Simulation summary

1. tetragonal Y2ScInN4 [#99]: PET-OMAD-S (machine-learned potential) minimum optical phonon frequency ω_min at the Γ point (imaginary modes negative) 83.94 1/cm
2. β-LiRhO2: r2SCAN meta-GGA electronic contribution to the dielectric constant from r2SCAN 6.16
3. trigonal Mn2Ga2S5 [#164]: r2SCAN meta-GGA (remark: or more) hole effective mass in the heaviest direction 50 m0
4. fluorite-type NbH2 [Fm-3m], +2.4% uniaxial strain along [001]: DFT (PBEsol) volume per atom 7.7 Å³ per atom; vs measured: unstrained NbH2 (Fm-3m): volume 7.92 Å³/atom (diffraction)
5. orthorhombic LiCaBi [#62]: HSE06 hybrid DFT heat of formation -0.93 eV per atom
6. smithsonite (ZnCO3) [R-3c]: PBE+D4 electron effective mass 0.69 m0
7. orthorhombic NbMn6Ir6 [#63]: r2SCAN meta-GGA ρ_calc 14.01 g/cm^3, formation energy with respect to competing phases 60 meV atom⁻¹, cohesive energy per atom 5.71 eV per atom, density of states at the Fermi level 0.43 per eV per atom
8. monoclinic Rh5B2 [#15]: r2SCAN meta-GGA ρ_calc 10.91 g/cm^3, formation energy with respect to competing phases 31 meV atom⁻¹, cohesive energy per atom 5.89 eV per atom, density of states at the Fermi level 0.98 per eV per atom
9. trigonal Sr2Ni5Si3 [#164]: r2SCAN meta-GGA volume per atom 16.8 Å³ per atom
10. BaRh2 [Fd-3m]: DFT (PBEsol) net magnetic moment μ 0.00 Bohr magnetons per atom
11. SnGeSSe [R3m]: DFT (PBEsol) unit-cell edge length a 3.978 Å, unit-cell edge length c 19.92 Å, ρ_calc 5.516 g/cm^3, average nearest-neighbor distance ⟨dNN⟩ 2.727 Å, minimum first-shell distance around Sn 2.752 Å, maximum first-shell bond length around tin 3.069 Å
12. 2H-AgInO2 [#194]: PET-OMAD-S (machine-learned potential) volume per atom 14.7 Å³ per atom; vs measured: AgInO2 (R-3m): volume 14.63 Å³/atom (diffraction)
13. trigonal SnSSe [#156], sheet, layer count 4: MACE-MPA-0+D3(BJ) (machine-learned potential) cleavage energy 0.41 J m⁻²
14. ZrFe4Al [F-43m]: r2SCAN meta-GGA ρ_calc 6.95 g/cm^3, cohesive energy per atom 4.84 eV per atom, density of states at the Fermi level 0.73 per eV per atom
15. hexagonal Cs3K3Pd2Pt [#189]: DFT (PBE) computed minimum direct energy gap 0.76 eV
16. orthorhombic LaFeH5 [#71]: DFT (PBE) ρ_calc 5.30 g/cm^3, formation energy with respect to competing phases 2 meV atom⁻¹, cohesive energy per atom 3.25 eV per atom, density of states at the Fermi level 0.29 per eV per atom
17. HfMoCN [P3m1]: r2SCAN+D3(BJ)-ATM volume per atom 11.1 Å³ per atom
18. tetragonal GdRu4Sn4Sb2 [#121]: r2SCAN meta-GGA shear modulus 65 GPa, elastic modulus (E) 167 GPa
19. hexagonal ordered ZrTe0.75S0.25 [#187]: r2SCAN meta-GGA volume per atom 22.7 Å³ per atom
20. rhombohedral Sb [#166], Si_Sb defect, 1 out of 32: DFT (PBE) ΔE_sub 0.69 eV
21. tetragonal Sr3Cu2O4Br2 [#139]: vdW-DF-cx heat of formation -1.99 eV per atom
22. tetragonal KU2O6 [#131]: r2SCAN+U ρ_calc 6.69 g/cm^3, formation energy with respect to competing phases 37 meV atom⁻¹
23. rh-In2O3: r2SCAN meta-GGA static dielectric constant ε0 12.1
24. wurtzite GaN [#186], pressure: 9 GPa: AM05 volume per atom 10.8 Å³ per atom; vs measured: GaN (P63mc) at ambient pressure: volume 11.52 Å³/atom (diffraction)
25. Mg(SCN)2 [P21/c]: r2SCAN, of the electrons alone, at long wavelengths real part of the refractive index 1.749, birefringence Δn 0.404
26. orthorhombic HfNbMo4 [#65], NSP calculation: r2SCAN meta-GGA ρ_calc 10.80 g/cm^3, cohesive energy per atom 6.00 eV per atom, density of states at the Fermi level 0.477 per eV per atom
27. 1T-SnSe2, sheet, 1-layer: PET-MAD-S 1.6+D3(BJ) (machine-learned potential) cleavage energy 0.30 J m⁻²
28. Ag2Mn3O8 [C2/m]: r2SCAN+U volume per atom 11.4 Å³ per atom
29. tetragonal BaCu8P4 [#87]: DFT (PBE) heat of formation -0.30 eV per atom
30. hexagonal TaAl5 [#182]: DFT (PBEsol) minimum optical phonon frequency ω_min at the Γ point (imaginary modes negative) 104.9 1/cm
31. TiNbCu2 [Pmmm]: r2SCAN meta-GGA (remark: without LO-TO splitting) top zone-centre optical mode 271 1/cm
32. hexagonal NaRh3Ga2 [#191]: r2SCAN meta-GGA ρ_calc 7.72 g/cm^3, cohesive energy per atom 4.17 eV per atom, density of states at the Fermi level 0.486 per eV per atom